Formula; Space group; Case; Functional; Result; experimental value
technetium; P-3m1, trigonal; double counting: fixed, kelvin: 600; PBEsol+DMFT at 600 K with a fixed double counting, paramagnetic; "computed paramagnetic-phase band gap from dynamical mean-field theory 0.0 eV; correlation-induced mass enhancement calculated with DMFT 1.2; DMFT electronic specific heat coefficient per formula unit 2.9 mJ/(mol K²); largest long-time local moment (z component, paramagnetic DMFT) 0.1 μ_B; largest single-axis instantaneous local moment from dynamical mean-field theory 1.74 μ_B"; "Tc (P63/mmc): Sommerfeld coefficient 4.84 mJ/(mol K²); Tc (hcp, P63/mmc): band gap 0 eV (a metal, no gap)"
anatase titanium dioxide (TiO2); I4_1/amd, tetragonal; -; PBEsol, quasi-harmonic to first order, at constant pressure, with the electrons' part, if any; Cp at room temperature (PBEsol) 56.7 J/(mol K); heat capacity 55.3 J/(mol K) (anatase, 298.15 K)
Li; Im-3m; at 2 GPa; DFT (PBE); "orientation-averaged linear thermal expansion coefficient αL(300 K) 25.14 ×10⁻⁶ K⁻¹; Gruneisen gamma at room temperature 0.741; isobaric heat capacity at room temperature 22.78 J/(mol K); S_298.15 25.73 J/(mol K)"; "Li (Im-3m) at ambient pressure: Grüneisen parameter 0.9 (298 K), heat capacity 24.7 J/(mol K), standard entropy 29.1 J/(mol K) (298.15 K, evaluated compilation); Li (bcc, Im-3m) at ambient pressure: linear thermal expansion coefficient 46 10⁻⁶/K (300 K)"
thallium indium disulfide-II (TlInS2); R-3m, rhombohedral; -; PET-OMAD-S (machine-learned potential); S_298.15 163.56 J/(mol K); -
Rh3GdB2; P6/mmm, hexagonal; -; a learned potential, quasi-harmonic to first order, at constant pressure, on a structure that the potential relaxed and DFT didn't; MLIP-predicted specific heat at constant pressure at room temperature 132.0 J/(mol K); -
ZnAl2S4; Pc; -; PBEsol, harmonic; "top-to-bottom frequency ratio of the lowest-lying gap in the PBEsol phonon spectrum (1 when there is no gap) 1.05; harmonic ZPVE at the GGA-PBEsol level 48.5 meV per atom; vibrational entropy at 298 K (PBEsol) 178.5 J/(mol K); isochoric heat capacity at T = 298 K from harmonic lattice dynamics (DFT-PBEsol) 149.8 J/(mol K)"; -
GaSrSiH; P3m1, trigonal; -; DFT (PBEsol); S_298.15 101.00 J/(mol K); -
BeTe; F-43m; at 2 GPa; PET-OMAD-S (machine-learned potential); "orientation-averaged linear thermal expansion coefficient αL(300 K) 5.972 ×10⁻⁶ K⁻¹; Gruneisen gamma at room temperature 0.759; isobaric heat capacity at room temperature 40.64 J/(mol K); S_298.15 52.30 J/(mol K)"; BeTe (zinc blende, F-43m) at ambient pressure: linear thermal expansion coefficient 7.66 10⁻⁶/K (300 K)
rock salt strontium sulfide (SrS); Fm-3m, cubic; at 1 GPa; DFT (PBEsol); "orientation-averaged linear thermal expansion coefficient αL(300 K) 12.17 ×10⁻⁶ K⁻¹; Gruneisen gamma at room temperature 1.409; isobaric heat capacity at room temperature 47.86 J/(mol K); S_298.15 66.68 J/(mol K)"; "SrS (Fm-3m) at ambient pressure: heat capacity 48.7 J/(mol K) (298 K); SrS (cubic, Fm-3m) at ambient pressure: standard entropy 68 J/(mol K); SrS (rock salt, Fm-3m) at ambient pressure: linear thermal expansion coefficient 14 10⁻⁶/K (298 K)"
diamond (carbon) (C); -; at 3 GPa; DFT (PBEsol); "orientation-averaged linear thermal expansion coefficient αL(300 K) 0.981 ×10⁻⁶ K⁻¹; Gruneisen gamma at room temperature 0.735; isobaric heat capacity at room temperature 6.233 J/(mol K); S_298.15 2.371 J/(mol K)"; "C (Fd-3m) at ambient pressure: heat capacity 6.1 J/(mol K) (298.15 K, evaluated table of thermochemical data); C (diamond, Fd-3m) at ambient pressure: linear thermal expansion coefficient 1 10⁻⁶/K (298 K), Grüneisen parameter 1.1 (derived from expansion, compressibility and heat capacity), standard entropy 2.44 J/(mol K) (298 K, third-law calorimetry)"
chalcopyrite silver indium sulfide (AgInS2); -; -; r2SCAN, quasi-harmonic to first order, at constant pressure; heat capacity at constant pressure at room temperature (r2SCAN) 92.8 J/(mol K); -
AlBN2; P-4m2, tetragonal; -; DFT (PBEsol); S_298.15 29.944 J/(mol K); -
strontium aluminum niobate (Sr2AlNbO6); Fm-3m, cubic; -; r2SCAN, harmonic; "ratio of the frequencies just above and just below the lowest phonon gap in r2SCAN (1 for a gapless spectrum) 1.17; zero-point energy (ZPE) calculated with r2SCAN 65.3 meV per atom; vib. entropy (298 K, r2SCAN) 199 J/(mol K); wavenumber of the octahedral tilting mode at the r2SCAN level (negative when imaginary) 44 cm-1"; -
MoTaC2; P-3m1, trigonal; -; PET-OMAD-S (machine-learned potential); S_298.15 73.92 J/(mol K); -
RhPd3; Pm-3m, cubic; -; DFT (PBEsol); "orientation-averaged linear thermal expansion coefficient αL(300 K) 9.732 ×10⁻⁶ K⁻¹; Gruneisen gamma at room temperature 2.268; isobaric heat capacity at room temperature 101.80 J/(mol K); S_298.15 138.88 J/(mol K)"; -
RbK2Cd3Sb3; P-62m; element: K; a learned potential, harmonic, on a structure that the potential relaxed and DFT didn't; "MLIP ratio of the top to the bottom of the first phonon gap (1 if gapless) 1; EZP (ML potential) 17.4 meV per atom; MLIP vibrational entropy S_vib at 298 K 437.4 J/(mol K); potassium phonon band centre from a machine-learned interatomic potential 88 cm-1; MLIP-predicted per-axis RMS thermal displacement of K atoms at 298 K 0.172 Å"; -